AgIBr2 [C2/m] by r²SCAN+rVV10 -> energy above hull (E_hull) 21 meV per atom, E_coh 2.14 eV/atom, mass density 5.41 g/cm^3, formation energy with SOC -0.242 eV/atom
Y4PdAl [F-43m] by DFT-r2SCAN -> abs(CQ) for Al 5.09 MHz, frequency of the uppermost Al NQR line 1.53 MHz
Ga0.6875Al0.3125Sb/In0.4375Ga0.5625As0.75Sb0.25 heterojunction on a (001) InAs substrate by HSE06 + spin-orbit coupling -> conduction band step from the first layer to the second layer -1.035 eV, calculated band gap Eg of the first layer 0.996 eV
Na(CH4ON2)Cl·H2O [C2] by r²SCAN+rVV10 -> avg. Bader charge (Na) 0.89 e, avg. Bader charge (C) 2.04 e, avg. Bader charge (O) -1.30 e, avg. Bader charge (N) -1.32 e, avg. Bader charge (H) 0.51 e, avg. Bader charge (Cl) -0.79 e
NbC2H6SeCl5 [Cmc21] by r²SCAN+rVV10 -> electron effective mass along the c axis 2.9 m_0, me*[100] 15 m_0
Sr2Pt3AuAs4 [P-4m2] by DFT-r2SCAN -> CIE L* 72, CIE a* 4, b* coordinate in CIELAB colour space 5, chroma C* 6
MnTiSb2 [P-3m1] by HSE12 -> transverse wave speed cT in a polycrystalline solid 2.595 km/s, Debye temperature from elastic wave velocities 303.7 K
Tl2PbGeBr6 [P21/c] by r²SCAN+rVV10 -> ΔEf -0.86 eV/atom
TlCoO2(OH)2 [Pc] by r²SCAN+rVV10 -> mean atomic volume 9.7 Å3/atom
ordered MgTe0.5Se0.5 [I-42d], at 300 K by r²SCAN+rVV10 -> lattice thermal conductivity κL in the a direction 10 W m⁻¹ K⁻¹, κL along b 10 W m⁻¹ K⁻¹, lattice thermal conductivity κl in the c direction 9.7 W m⁻¹ K⁻¹
ordered Mg0.25Zn0.75Se(110) surface [P-43m], top layer MgZnSe2, then Zn2Se2, from the bulk band edges by DFT-r2SCAN -> surface EA 3.86 eV
Au7Al3 [P63mc] by DFT-r2SCAN -> electric field gradient Vzz at Al 0.55 ×10²¹ V/m², (Vxx − Vyy)/Vzz at the Al site 0.39, abs(CQ) for Al 1.95 MHz, frequency of the uppermost Al NQR line 0.568 MHz
BaTl4 [C2/m] by DFT-r2SCAN -> mean Bader atomic volume of barium 30.4 Å³, mean Bader atomic volume of thallium 32.8 Å³
Pb4CdS4Te [I4/m] by DFT-PBEsol -> effective mass of electrons 0.22 m_0
NaYSiO4 [Pnma] by DFT-r2SCAN -> effective mass of holes in the b direction 1.6 m_0, hole effective mass along the c axis 3.9 m_0
monoclinic YbO(OH) by DFT-r2SCAN -> H 1s orbital occupancy per atom 0.3, barycentre of the filled part of the H 1s band referenced to the valence band edge Ev -6.52 eV
Y6Ru5Au [Immm] by DFT-r2SCAN -> Y 4d orbital occupancy per atom 2.0, EF-referenced center of mass of the occupied Y 4d partial DOS -1.85 eV, Ru 4d orbital occupancy per atom 7.5, EF-referenced center of mass of the occupied Ru 4d partial DOS -1.47 eV, Au 5d orbital occupancy per atom 9.5, EF-referenced center of mass of the occupied Au 5d partial DOS -5.13 eV
Cu2TiTe3 [C2/m], Cu and Ti on each other's sites, charge: 0 by DFT-r2SCAN -> defect formation energy E_form of a closely spaced antisite pair 1.48 eV
chalcopyrite AgInSe2 [I-42d] by DFT-PBEsol -> mean atomic volume 27.3 Å3/atom; vs lab value: volume 27.00 Å³/atom (diffraction)
Y3In3TiS8 [R-3m], holes by HSE06 + spin-orbit coupling -> thermopower S with 1e+18 carriers/cm³ at 600 K 240 μV K⁻¹, thermopower S with 1e+19 carriers/cm³ at 600 K 240 μV K⁻¹, thermopower S with 1e+20 carriers/cm³ at 600 K 92 μV K⁻¹
ordered ZnSe0.5S0.5 [P3m1], missing sulfur atom by r²SCAN with HSE06 band edges -> zero-phonon line for hole capture in charge state +1 1.65 eV, avg. phonon energy (h⁺ capture at q = +1) 15 meV, crossing-point barrier for nonradiative multiphonon hole capture by the center in charge state +1 0.05 eV
ordered MgSe0.2Te0.8 [I-4m2], on the lattice of Mg5STe4 by DFT-r2SCAN -> lowest zone-center optical phonon frequency (negative if imaginary) 40.47 cm⁻¹, direction-averaged optical dielectric constant 4.877, orientationally averaged refractive index in the long-wavelength limit 2.208, ne − no 0.001
CoPtIrO6 [P-31c] by r²SCAN+U -> u_rms,∥c(O, 298 K) 0.081 Å, O RMS displacement ⊥ c at 298 K 0.074 Å
inverse spinel MgGa2O4 [Imma], Ga vacancy, site 4a at 0 0 0 by r²SCAN with HSE06 band edges -> N_unpaired (q = -2) 1, N_unpaired (q = -3) 0.00